First-principles data

## Li2In2S3Se (C2)
PBEsol results
volume per atom: 23.2 A^3/atom

## orthorhombic Ni3Zn2Si (Cmmm, no. 65)
r2SCAN results
volume per atom: 11.3 A^3/atom

## pilsenite (Bi4Te3) (R-3m)
HSE06 results
volume per atom: 35.2 A^3/atom
observed: volume = 34.22 Å³/atom (diffraction)

## tetragonal Ra2TeF2 (I4/mmm, no. 139)
PET-MAD-S 1.6 (machine-learned potential) results
volume per atom: 31.1 A^3/atom

## triclinic C16H10N2OS (P-1, no. 2)
r2SCAN+rVV10 results
volume per atom: 10.5 A^3/atom

## orthorhombic AgZn5Al6 (Cmmm, no. 65)
r2SCAN results
volume per atom: 15.6 A^3/atom

## orthorhombic Ba3SnSi3Se (Cmce, no. 64), nonmagnetic calculation
r2SCAN+rVV10 results
volume per atom: 31.5 A^3/atom

## cubic gallium antimonate (F-43m, no. 216)
r2SCAN results
remark: doubtful: two programs disagree under PBEsol
volume per atom: 24.8 A^3/atom

## RhAl3 (Pm-3n)
LDA results
volume per atom: 14.2 A^3/atom

## tetragonal Si3Ge2Sn (I-4m2, no. 119), uniaxial [001] strain of -2.4%
PBEsol results
volume per atom: 22.7 A^3/atom

## orthorhombic La2Pd3Ga2 (Cmcm, no. 63)
r2SCAN results
volume per atom: 21.2 A^3/atom

## monoclinic Pb3SBr4 (P2_1/m, no. 11)
r2SCAN+rVV10 results
volume per atom: 31.1 A^3/atom

## monoclinic TaSi3Ge4 (Pm, no. 6)
r2SCAN results
volume per atom: 22.6 A^3/atom

## cubic phosphorus trifluoride (P2_13, no. 198)
r2SCAN results
volume per atom: 19.6 A^3/atom

## hexagonal TaPdCu (P-6m2, no. 187)
r2SCAN results
volume per atom: 14.6 A^3/atom

## monoclinic Ni2PdPt2 (C2/m, no. 12)
r2SCAN results
volume per atom: 13.6 A^3/atom

## orthorhombic Ca2Cu9Zn3 (C222, no. 21)
r2SCAN results
volume per atom: 14.4 A^3/atom

## tetragonal LiBaInBi2 (I-4m2, no. 119)
PBEsol results
volume per atom: 31.0 A^3/atom

## hexagonal Ca6RuPd2 (P-62m, no. 189)
r2SCAN results
volume per atom: 26.1 A^3/atom

## hexagonal Hf2Ta3Ru (P6_3/mmc, no. 194)
r2SCAN results
volume per atom: 18.9 A^3/atom

## Tl4SIF (P21/m)
r2SCAN+rVV10 results
volume per atom: 29.6 A^3/atom

## tetragonal ordered RuCoCuAl0.5Ga0.5 (P4mm, no. 99), m/n superlattice, m = 2, n = 2
PET-OMat-S (machine-learned potential) results
volume per atom: 12.5 A^3/atom

## monoclinic Na2Co(AsO4)(CO3) (P2_1/m, no. 11)
r2SCAN+U results
volume per atom: 12.4 A^3/atom

## K2Li2P2O7 (C2/c)
r2SCAN results
volume per atom: 13.1 A^3/atom

## tetragonal strontium hydride iodide (P4/nmm, no. 129)
r2SCAN+rVV10 results
volume per atom: 25.9 A^3/atom
observed: volume = 26.91 Å³/atom (diffraction)

## orthorhombic Sr2RhCu3 (Fmmm, no. 69)
r2SCAN results
volume per atom: 21.9 A^3/atom

## hexagonal Ca3(BO3)As (P6_3/mmc, no. 194)
r2SCAN results
volume per atom: 16.9 A^3/atom

## LiBa2GeH (P21/m)
r2SCAN+rVV10 results
volume per atom: 25.7 A^3/atom

## rhombohedral La2MgRuO6 (R-3, no. 148)
r2SCAN results
volume per atom: 12.2 A^3/atom

## orthorhombic In4Sb3Bi (Amm2, no. 38)
PET-MAD-S 1.6 (machine-learned potential) results
volume per atom: 35.8 A^3/atom

## cubic tricobalt tetrasulfide (Fd-3m, no. 227)
MACE-MPA-0 (a learned potential that was trained on PBE), at its own relaxed structure and not DFT's results
volume per atom: 14.3 A^3/atom
observed: volume = 14.84 Å³/atom (diffraction)

## monoclinic CaMg2Al2N4 (Cm, no. 8)
r2SCAN results
volume per atom: 11.9 A^3/atom